Simulation summary

[r²SCAN] yttrium indium oxide (R-3c, no. 167): principal component of the electric field gradient at the yttrium site = 19.4 ×10²¹ V/m², electric field gradient asymmetry η at the yttrium nucleus = 0.00, principal component of the electric field gradient at the indium site = 3.91 ×10²¹ V/m², electric field gradient asymmetry η at the indium nucleus = 0.00, unsigned quadrupole coupling constant (QCC) of In = 72.9 MHz, highest In NQR frequency = 12.2 MHz
[r2SCAN shifted to the HSE06 gap] quartz-type boron phosphate: n∞ = 1.62, high-frequency dielectric constant = 2.62, refractive index n (λ = 589 nm) = 1.63, optical anisotropy Δn in the long-wavelength limit = 0.009, birefringence at 589 nm = 0.009, Abbe number = 100 [measured: refractive index 1.642 (quartz type, at 589 nm, mean index); BPO4 (I-4): size of the birefringence 0.0056 (at 589 nm); BPO4 (tetragonal I-4): electronic permittivity 2.7 (single crystal, in the basal plane, 300 K, FTIR reflectivity)]
[r²SCAN] RhPdGe2 (rhodium palladium germanide) (Pmc21, no. 26): 450 nm reflectance = 52 %, 550 nm reflectance = 53 %, 633 nm reflectance = 51 %, 650 nm reflectance = 51 %
[r2SCAN with HSE06 band edges] Ba2CaUO6 (barium calcium uranium oxide) (C2/m, no. 12), U vacancy (V_{U}), in the growth that favours it most (remark: further charges may be stable): charge-state +4 formation energy (EF at the VB maximum) = 1.29 eV, charge-state +3 formation energy (EF at the VB maximum) = 1.47 eV, charge-state +2 formation energy (EF at the VB maximum) = 2.48 eV, charge-state +1 formation energy (EF at the VB maximum) = 4.67 eV, charge-state 0 formation energy (EF at the VB maximum) = 6.50 eV, charge-state -1 formation energy (EF at the VB maximum) = 8.57 eV